Simulation summary

Compound & Symmetry & System & Method & Result & experimental value \\
\hline
SrRhHgH & #187 & - & PBEsol, quasi-harmonic to first order, at constant pressure, with the electrons' part, if any & molar heat capacity C$_{p}$ at room temperature using the PBEsol functional 85.6 J/(mol K) & - \\
CaAuSb & #216 & - & PET-OMAD-S (machine-learned potential) & lowest zone-centre optic mode frequency (negative when imaginary) 105.7 cm⁻¹; α$_{V}$/3 (300 K) 15.57 ppm/K; Grüneisen constant γ at room temperature 1.811; isobaric heat capacity C$_{p}$ at room temperature 74.04 J/(mol K); third-law entropy at 298.15 K 125.10 J/(mol K) & - \\
ordered ZnSe$_{0.75}$S$_{0.25}$ & #215 & - & DFT (PBEsol) & α$_{V}$/3 (300 K) 7.029 ppm/K; Grüneisen constant γ at room temperature 0.802; isobaric heat capacity C$_{p}$ at room temperature 47.00 J/(mol K); third-law entropy at 298.15 K 68.94 J/(mol K) & - \\
Al$_{2}$NP & #156 & - & PET-OMAD-S (machine-learned potential) & lowest zone-centre optic mode frequency (negative when imaginary) 144.8 cm⁻¹; α$_{V}$/3 (300 K) 4.936 ppm/K; linear thermal expansion coefficient perpendicular to the c axis at room temperature 10.37 ppm/K; CTE ∥ c at room temperature -5.926 ppm/K; Grüneisen constant γ at room temperature 0.777; isobaric heat capacity C$_{p}$ at room temperature 76.60 J/(mol K) & - \\
ordered InP$_{0.5}$As$_{0.5}$ & #122 & - & DFT (PBEsol) & lowest zone-centre optic mode frequency (negative when imaginary) 55.01 cm⁻¹; α$_{V}$/3 (300 K) 4.288 ppm/K; Grüneisen constant γ at room temperature 0.544; isobaric heat capacity C$_{p}$ at room temperature 46.54 J/(mol K); third-law entropy at 298.15 K 71.82 J/(mol K) & - \\
BeNiF$_{6}$ & #148 & - & r2SCAN, harmonic & upper-to-lower edge frequency ratio of the lowest phonon band gap (r2SCAN, 1 if no gap) 1; r2SCAN zero-point vibrational energy 67.0 meV per atom; r2SCAN phonon entropy S$_{ph}$(298 K) 138.4 J/(mol K) & - \\
Zr$_{5}$BeBi$_{3}$ & #193 & - & a learned potential, quasi-harmonic to first order, at constant pressure, on a structure that the potential relaxed and DFT didn't & heat capacity at constant pressure at 300 K by a learned potential 211.5 J/(mol K) & - \\
HgZnTe2 & P-4m2 & - & DFT (PBEsol) & lowest zone-centre optic mode frequency (negative when imaginary) 29.51 cm⁻¹; α$_{V}$/3 (300 K) 6.786 ppm/K; Grüneisen constant γ at room temperature 0.732; isobaric heat capacity C$_{p}$ at room temperature 97.56 J/(mol K); third-law entropy at 298.15 K 188.48 J/(mol K) & - \\
aluminium nitride (AlN) & - & - & PET-OMAD-S (machine-learned potential) & α$_{V}$/3 (300 K) 3.360 ppm/K; Grüneisen constant γ at room temperature 0.800; isobaric heat capacity C$_{p}$ at room temperature 30.80 J/(mol K); third-law entropy at 298.15 K 21.12 J/(mol K) & linear thermal expansion coefficient 4.6 10⁻⁶/K (ceramic, 98% AlN), heat capacity 30.2 J/(mol K) (300 K, tabulated as constant-volume specific heat), standard entropy 20.2 J/(mol K) (298.15 K, evaluated compilation) \\
rock salt zirconium mononitride (ZrN) & - & - & PET-OMAD-S (machine-learned potential) & α$_{V}$/3 (300 K) 6.818 ppm/K; Grüneisen constant γ at room temperature 1.773; isobaric heat capacity C$_{p}$ at room temperature 39.70 J/(mol K); third-law entropy at 298.15 K 38.60 J/(mol K) & linear thermal expansion coefficient 7.2 10⁻⁶/K (mean), heat capacity 40.44 J/(mol K) (298.15 K), standard entropy 38.9 J/(mol K) (cubic, 298 K) \\
TbFe2C2 & I4/mmm & - & PBEsol, harmonic, at constant volume & constant-volume heat capacity at 298 K (PBEsol, harmonic approximation) 95.5 J/(mol K) & - \\
rubidium dibromoiodate (RbIBr$_{2}$) & #12 & - & a learned potential, harmonic, on a structure that the potential relaxed and DFT didn't & edge ratio ν$_{high}$/ν$_{low}$ of the lowest-lying vibrational band gap predicted by an ML potential (1 for a gapless spectrum) 1.15; ZPE (MLIP) 15.0 meV per atom; harmonic lattice entropy at 298 K from ML force field phonons 211.2 J/(mol K) & - \\
fluorite-type PtGa2 & Fm-3m & - & DFT (PBEsol) & lowest zone-centre optic mode frequency (negative when imaginary) 166.1 cm⁻¹; α$_{V}$/3 (300 K) 10.14 ppm/K; Grüneisen constant γ at room temperature 1.697; isobaric heat capacity C$_{p}$ at room temperature 73.92 J/(mol K); third-law entropy at 298.15 K 118.80 J/(mol K) & - \\
ordered Ga$_{0.5}$Al$_{0.5}$N & #160 & - & PET-OMAD-S (machine-learned potential) & third-law entropy at 298.15 K 26.80 J/(mol K) & - \\
CuZnTlP4 & I-4m2 & element: Tl & a learned potential, harmonic, at constant volume, on a structure that the potential relaxed and DFT didn't & harmonic heat capacity at 298 K by a learned potential 155.4 J/(mol K) & - \\
elemental silver (Ag) & - & at 6 GPa & PET-OMAD-S (machine-learned potential) & α$_{V}$/3 (300 K) 12.49 ppm/K; Grüneisen constant γ at room temperature 2.046; isobaric heat capacity C$_{p}$ at room temperature 24.64 J/(mol K); third-law entropy at 298.15 K 38.34 J/(mol K) & Ag (Fm-3m) at ambient pressure: linear thermal expansion coefficient 19 10⁻⁶/K (298 K), Grüneisen parameter 2.35 (high-temperature harmonic limit, corrected to fixed volume, thermal expansion and bulk modulus); Ag (fcc (A1), Fm-3m) at ambient pressure: heat capacity 25.5 J/(mol K) (298 K); Ag (native silver, Fm-3m) at ambient pressure: standard entropy 42.55 J/(mol K) (298 K) \\
V$_{3}$Mn$_{2}$Ni & #63 & element: Ni & a learned potential, harmonic, on a structure that the potential relaxed and DFT didn't & edge ratio ν$_{high}$/ν$_{low}$ of the lowest-lying vibrational band gap predicted by an ML potential (1 for a gapless spectrum) 1; ZPE (MLIP) 39.9 meV per atom; harmonic lattice entropy at 298 K from ML force field phonons 163.2 J/(mol K); Ni phonon band center (MLIP) 128 cm⁻¹; MLIP-predicted per-axis RMS thermal displacement of Ni atoms at 298 K 0.111 angstrom & - \\
RbYS$_{2}$ & #166 & - & PET-OMAD-S (machine-learned potential) & third-law entropy at 298.15 K 139.48 J/(mol K) & - \\
NaVF$_{6}$ & #225 & - & PBEsol, harmonic & edge ratio ν$_{high}$/ν$_{low}$ of the lowest-frequency vibrational band gap calculated with PBEsol (1 if no gap opens) 1.81; ZPE (PBEsol) 53.7 meV per atom; phonon entropy at 298 K calculated with the PBEsol functional 235.2 J/(mol K); constant-volume heat capacity at 298 K (PBEsol, harmonic approximation) 162.4 J/(mol K) & - \\
Ca$_{4}$Ga$_{3}$Al$_{3}$O$_{12}$Te & #218 & - & a learned potential, harmonic, at constant volume, on a structure that the potential relaxed and DFT didn't & harmonic heat capacity at 298 K by a learned potential 421 J/(mol K) & - \\
rock salt calcium sulphide (CaS) & - & - & DFT (PBE) & α$_{V}$/3 (300 K) 14.29 ppm/K; Grüneisen constant γ at room temperature 1.495; isobaric heat capacity C$_{p}$ at room temperature 47.14 J/(mol K); third-law entropy at 298.15 K 57.46 J/(mol K) & linear thermal expansion coefficient 17 10⁻⁶/K (rock salt, 298 K), heat capacity 47.4 J/(mol K) (300 K), standard entropy 13.5 cal/(mol K) (crystalline solid, 298.15 K, low-temperature calorimetry) \\
NbSiSb & #129 & element: Sb & PBEsol, harmonic, at constant volume & constant-volume heat capacity at 298 K (PBEsol, harmonic approximation) 67.2 J/(mol K) & - \\
BeZnSe2 & P-4m2 & - & PET-OMAD-S (machine-learned potential) & α$_{V}$/3 (300 K) 7.239 ppm/K; Grüneisen constant γ at room temperature 0.802; isobaric heat capacity C$_{p}$ at room temperature 88.04 J/(mol K); third-law entropy at 298.15 K 115.20 J/(mol K) & - \\
Cs$_{2}$PtAs$_{2}$ & #63 & temperature: 600 & PET-OMat, anharmonic (SCPH), on a structure that the potential relaxed and DFT didn't & lattice vibrational entropy at T = 600 K (SCPH, ML force field) 350.0 J/(mol K); onset temperature of phonon stability (SCPH, ML potential) 0.0 K & - \\